{"compound": "Ca3NSb", "space_group": "Pm-3m", "system": "+2.4% uniaxial strain along [001]", "method": "DFT-PBE", "atomic volume [A^3/atom]": 23.5, "measured": "unstrained Ca3NSb (Pm-3m): volume = 22.87 Å³/atom (diffraction)"}
{"compound": "Ru₂AlSi", "space_group": "P4/mmm, no. 123", "system": "(1,1) superlattice", "method": "DFT-r2SCAN", "atomic volume [A^3/atom]": 12.7}
{"compound": "LaRh2Si2", "space_group": "I4/mmm", "method": "DFT-PBEsol", "atomic volume [A^3/atom]": 17.1}
{"compound": "NiAs-type IrSn", "system": "biaxially strained by +0.8% in the (0001) plane", "method": "DFT-PBE", "atomic volume [A^3/atom]": 20.0, "measured": "unstrained IrSn (P63/mmc): volume = 19.05 Å³/atom (diffraction)"}
{"compound": "MgIr₄Al₃", "space_group": "Im3̄m, no. 229", "method": "DFT-r2SCAN", "atomic volume [A^3/atom]": 13.6}
{"compound": "3C-silicon carbide", "system": "+2% [110] uniaxial strain", "method": "PET-MAD-S 1.6 (machine-learned potential)", "atomic volume [A^3/atom]": 10.5, "measured": "unstrained SiC (F-43m): volume = 10.35 Å³/atom (diffraction)"}
{"compound": "NiMn₂Cl₆", "space_group": "P1̄, no. 2", "method": "r2SCAN+U", "atomic volume [A^3/atom]": 21.6}
{"compound": "BaCa₂PbH₂", "space_group": "P3̄m1, no. 164", "method": "DFT-r2SCAN", "atomic volume [A^3/atom]": 29.4}
{"compound": "NaSb₃F₁₀", "space_group": "P6₃, no. 173", "method": "DFT-r2SCAN", "atomic volume [A^3/atom]": 16.0, "measured": "volume = 16.14 Å³/atom (diffraction)"}
{"compound": "cesium tin(IV) iodide (Cs₂SnI₆)", "space_group": "Fm3̄m, no. 225", "method": "DFT-r2SCAN", "atomic volume [A^3/atom]": 46.1, "measured": "volume = 43.67 Å³/atom (293 K, diffraction)"}
{"compound": "SmZnPO", "space_group": "R3̄m, no. 166", "method": "DFT-r2SCAN", "atomic volume [A^3/atom]": 17.2}
{"compound": "BaSrP₂Se₆", "space_group": "Pc, no. 7", "method": "r2SCAN+rVV10", "atomic volume [A^3/atom]": 27.8}
{"compound": "In₂Al₅As₅Sb₂", "space_group": "R3m, no. 160", "method": "DFT (LDA)", "atomic volume [A^3/atom]": 25.5}
{"compound": "TiSiC₂", "space_group": "P4̄m2, no. 115", "method": "DFT-r2SCAN", "atomic volume [A^3/atom]": 11.8}
{"compound": "Li₅PdSe", "space_group": "P4/mmm, no. 123", "method": "DFT-r2SCAN", "atomic volume [A^3/atom]": 16.1}
{"compound": "EuIr5P3", "space_group": "Cmcm", "method": "DFT-PBE", "atomic volume [A^3/atom]": 16.4}